Simulation summary

BiPS4 [Ibca, #73], self-trapped hole polaron by r2SCAN+rVV10 -> trapping energy 0.22 eV, level above valence band 1.02 eV, distortion energy 0.80 eV
Li3CuAt4 [I-42m, #121] by r2SCAN+rVV10 -> electrons per atom (filled shells, Cu 3d) 9.9, band centre from the valence band top (filled shells, Cu 3d) -0.73 eV, electrons per atom (filled shells, At 6p) 5.6, band centre from the valence band top (filled shells, At 6p) -2.31 eV
Nd2Zn6Ge3 [P-62m] by r²SCAN -> states at the Fermi level per eV per atom of its element (Nd 5d) 0.29, states at the Fermi level per eV per atom of its element (Zn 3d) 0.004, states at the Fermi level per eV per atom of its element (Ge 4s) 0.010, states at the Fermi level per eV per atom of its element (Ge 4p) 0.063
Al2GeS [I-42d], (211) surface by r²SCAN -> surface energy 0.8 J/m2
AuSnSb [C2, #5] by WC -> density of states within about 0.2 eV of the Fermi level 0.102 states/eV per atom
cubic pyrochlore Ca2Ta2O7 by r²SCAN -> magnetic moment 0.0 μB/atom
Sc2AsSe [P6_3/mmc, #194], (10-10) slab, top layer Se (out of Sc2Se), then 2 Sc (out of Sc2Se) and 2 As by r²SCAN -> surface energy 0.9 J/m2
TlDyIn2Cl6 [R3] by r2SCAN+rVV10 -> hole mass (in the ab plane) 3.9 m_e, hole mass (along c) 2.1 m_e
C12H12Ag2N8Zn [P-421c] by r2SCAN+rVV10 -> mean phonon frequency (Ag) 118 cm-1, mean phonon frequency (Zn) 200 cm-1, mean phonon frequency (C) 856 cm-1, mean phonon frequency (N) 733 cm-1, mean phonon frequency (H) 1639 cm-1
P42/nmc HfO2(101) on Fm-3m ZrO2(111) by r2SCAN+rVV10 with HSE06 band edges -> valence offset (film less substrate) -0.322 eV, conduction offset (film less substrate) 0.987 eV
CoNi2Cu2 [P4/nmm] by r²SCAN -> bulk modulus 196 GPa
Cs2KVF6 [R-3m, #166] by r2SCAN+U -> mean phonon frequency (Cs) 61 cm-1, mean phonon frequency (K) 159 cm-1, mean phonon frequency (V) 324 cm-1, mean phonon frequency (F) 239 cm-1
Hf3Ge2 [P4/mbm, #127], -1.2% biaxial strain in the (001) plane by r²SCAN -> volume 18 Å³/atom
NbPdTe2 [P2_1/c, #14], two-dimensional crystal, 2 layers by rVV10 -> cleavage energy 0.5 J/m2
Sr4Be3Si20 [Pm-3n] by r²SCAN -> density 2.96 g/cm³, energy above competing phases 41 meV/atom, cohesive energy 4.31 eV/atom, states at Fermi level 0.15 per eV per atom
Cs2Ni5Al2O6(AsO4)2 [P-1] by r2SCAN+U+rVV10 (remark: the magnetic order is undecided) -> magnetic moment 0.2 μB/atom
PdPt2Cu [P4/mmm, #123] by r²SCAN -> states at the Fermi level 1.39 per eV per atom
Sr3ScRhO6 [R-3c, #167] by r²SCAN -> thermal expansion at 300 K (a) 13.1 ppm/K, thermal expansion at 300 K (b) 13.1 ppm/K, thermal expansion at 300 K (c) 6.6 ppm/K
C20H14O2 [P-1, #2] by r2SCAN+rVV10 -> electron mass (at 8° from [111]) 1.2 m_e, electron mass (at 20° from [10−1]) 2.7 m_e, electron mass (at 23° from the normal to the ac plane) 5.3 m_e
CuCrO2 [R-3m, #166] by SCAN -> lattice constant a 2.956 Å, lattice constant c 17.089 Å [experiment: a = 2.973, c = 17.086 Å (delafossite 3R, ceramic, 300 K, hexagonal setting, powder XRD)]
Rb4La3CeSe8 [R-3m, #166] by r2SCAN+rVV10 -> log moment slope with log volume 0.06, hydrostatic bulk modulus 36.4 GPa
yellow-phase CsSnI3 [Pnma, #62] by r2SCAN+rVV10 -> distance to the next valence band 0.00 eV
Cu6FeO8 [Fm-3m, #225] by r²SCAN -> formation energy -0.8 eV/atom
La(OH)2F [P2_1/m, #11] by r²SCAN -> mean Bader basin volume (La) 17.3 Å³, mean Bader basin volume (O) 14.8 Å³, mean Bader basin volume (H) 3.6 Å³, mean Bader basin volume (F) 14.6 Å³
K4PuO5 [P-1] by r²SCAN -> sizes of spin moments (with spin-orbit coupling, Pu) 1.84 μB, net spin moment (with spin-orbit coupling) 1.87 μB per formula unit
Pd2Pt5Cu [I4/mmm] by r²SCAN -> reflectance (450 nm) 69 %, reflectance (550 nm) 74 %, reflectance (633 nm) 76 %, reflectance (650 nm) 76 %
AgAuGa2Se4 [I-4, #82] by HISS -> electron effective mass 0.10 m_e
MnCrP2 [P6_3/mmc, #194] by PBEsol -> lowest optical phonon at the zone centre (negative if imaginary) 152.8 cm⁻¹
ZnO, Zr diffusing interstitially, net charge +4 by r²SCAN (remark: In r2SCAN another form that isn't compact lies up to 0.4 eV below the one that the barrier counts from; this method missed its lab check) -> migration barrier (within the (0 0 1) plane) 1.39 eV
Ba2SnTaO6 [I4/m, #87] by r²SCAN -> interband ε2 (3 eV) 0.51, interband ε2 (5 eV) 0.90
ScZrPSe [R3m, #160] by r²SCAN -> wavelength (dip in reflectance) 520 nm, reflectance (dip in reflectance) 32 %
Tl3LaNp2S6 [C2/m, #12] by r2SCAN+rVV10 -> field gradient Vzz (La) 6.62 ×10²¹ V/m², field gradient's asymmetry (La) 0.12, quadrupole coupling size (La) 33.0 MHz, highest NQR line (La) 7.06 MHz